First-principles data

compound  space group  system  method  remark  result  measured
tetragonal TaSmNaKO5  No. 129  N-for-O substitution, site 2c at 0.25 0.25 0.96  r²SCAN with HSE06 band edges  -  PL band width W(300 K) for electron capture by the 0 state 0.67 eV  -
Ca2CdTeO6  R3  -  B1WC  -  volume per atom 13.0 Å^3/atom  -
tetragonal Al2Cu4NbTi  No. 123  +2% biaxial strain in the (001) plane  SCAN+rVV10  -  DOS within ~0.4 eV of EF 0.508 states/eV per atom; spin polarization P close to the Fermi level 6.27 %; largest local spin magnetic moment μ_spin 0.661 μB  -
Ni3Mg  I4/mmm  on the lattice of Pd3Mg  PBEsol  -  magnetization M 0.32 μB per atom  -
monoclinic BiGa2AlB4O12  No. 5  -  r²SCAN shifted to the HSE06 gap  -  real part of the refractive index at 589 nm with the electric field 49° off the a axis 1.85; nb(589 nm) 1.93; refractive index n for 589 nm light polarised at 26° to the c axis 1.93  -
orthorhombic Al2Au3Sr  No. 63  -  r2SCAN  -  formation energy per atom -0.70 eV per atom  -
trigonal NbTa2  No. 164  -  r2SCAN  -  mean ε2 over 800–2500 nm (interband only, no Drude term) 32  -
monoclinic Ru4ThAs10P2  No. 12  -  PBEsol  -  volume per atom 17.5 Å^3/atom  -
YbHgSn  P63mc  electrons  r²SCAN with spin–orbit coupling  The undoped crystal's own electrons and holes change the coefficient by 10 μV/K or more up to 10²¹ per cm³ at 300 K, up to 10²¹ at 600 K and up to 10²¹ at 900 K, and the second set's often at heavier doping and lower temperature too. Those values hang on the overlap, and on giving electrons and holes the same relaxation time. r2SCAN can close a real gap  (PF/τ)_max (300 K) 21 ×10¹⁰ W/(m K² s); (PF/τ)_max (600 K) 56 ×10¹⁰ W/(m K² s); (PF/τ)_max (900 K) 88 ×10¹⁰ W/(m K² s)  -
Pb2Lu2ZnW2O12  R-3  -  PBEsol  -  computed smallest direct gap 2.477 eV  -
monoclinic nitrogen  No. 15  +2% uniaxial strain along [001]  revPBE0  -  computed band gap Eg 10.43 eV  N2 (Pa-3): optical gap = 8.5 eV (film, 6 K, VUV absorption)
HfSiO4  I41/amd  Al on Si's site next to interstitial H  PBE0  -  charge-state transition level (0/+) referenced to the VBM 0.64 eV; charge-state transition level (2−/0) referenced to the VBM 5.68 eV  -
NaMgF3  Cmcm  -  r2SCAN  -  computed lowest direct bandgap 7.92 eV  -
orthorhombic Ga5Ir6Zr  No. 65  -  r2SCAN  -  volume per atom 14.5 Å^3/atom  -
monoclinic B2As  No. 12  -  the RPA on formation and cohesion (on r²SCAN's orbitals)  -  cohesive energy in the random-phase approximation 4.82 eV per atom; formation energy E_f at the RPA level -0.15 eV per atom  -
tetragonal ZnGd2Sb4  No. 115  -  r²SCAN+rVV10  -  density of states at the Fermi energy 0.30 per eV per atom  -